* orthorhombic NiPt2 (Pnma, #62): HSE06 hybrid DFT calculated band gap E_g 0.0 eV
* AgZn2Al3 (Cmc21): r2SCAN meta-GGA incompressibility 83 GPa
* chalcopyrite CuInS2 (I-42d, #122), Sn on the In site, at the allowed chemical potentials that minimize its formation energy: r2SCAN with HSE06 band edges charge-state +1 formation energy (E_F at the VB maximum) -0.31 eV, charge-state 0 formation energy (E_F at the VB maximum) 0.83 eV, charge-state -1 formation energy (E_F at the VB maximum) 2.25 eV
* monoclinic Cs2Ag2USe4 (C2/m, #12): r2SCAN+rVV10 calculated smallest direct band-gap energy E_g,dir 0.79 eV
* tetragonal Ta5RhIr4 (P4/mmm, #123): r2SCAN meta-GGA CIE 1976 lightness 76, redness (a*) -3, CIELAB b* -6, CIELAB chroma C* 7
* tetragonal LaMoO4 (I41/a, #88): r2SCAN+U and HSE06 total (electronic + ionic) dielectric constant 22
* amorphous 55.1HfO2–36.8SrO–8.1La2O3 (mol%): r2SCAN+rVV10 (remark: a learned potential made the glass) average Born effective charge of Hf 4.59 e, average Born effective charge of La 4.04 e, average Born effective charge of O -2.41 e, average Born effective charge of Sr 2.53 e
* cubic K2TeCl6 (Fm-3m): r2SCAN+rVV10 cell volume per atom 28 Å3/atom [lab value: volume = 28.96 Å³/atom (diffraction)]
* orthorhombic BaLaCuTeS2 (Cmcm, #63): r2SCAN + spin-orbit coupling (remark: The undoped crystal's own electrons and holes change the coefficient by 10 μV/K or more up to 10¹⁸ per cm³ at 900 K, and the second set's often at heavier doping and lower temperature too. Those values hang on the gap, and on giving electrons and holes the same relaxation time. r2SCAN usually makes a gap too narrow. HSE06 gives these bands a gap of 1.60 eV) thermopower S (undoped, a direction, 600 K) 109 μV/K, intrinsic S_bb(600 K) -1084 μV/K, intrinsic S_bb(900 K) -776 μV/K, thermopower S (undoped, c direction, 600 K) -303 μV/K, thermopower S (undoped, c direction, 900 K) -306 μV/K
* alpha-BiB3O6 (C2, #5), electrons in the conduction band: HSE06 + spin-orbit coupling thermopower S with 1e+18 carriers/cm³ at 300 K -547 μV/K, thermopower S with 1e+19 carriers/cm³ at 300 K -350 μV/K, thermopower S with 1e+20 carriers/cm³ at 300 K -163 μV/K, thermopower S with 1e+21 carriers/cm³ at 300 K -58 μV/K
* film of cubic PbTiO3(110) on LaGaO3(100): r2SCAN+rVV10 work of separation (WoS) 2.93 J m-2, smallest cross-interface atomic separation 1.91 Å, interfacial dipole -0.03 eV
* cubic Co2CuAl (Fm-3m, #225): DFT (PBEsol) lowest optical-branch frequency at the BZ center (negative for an imaginary mode) 208.2 cm⁻¹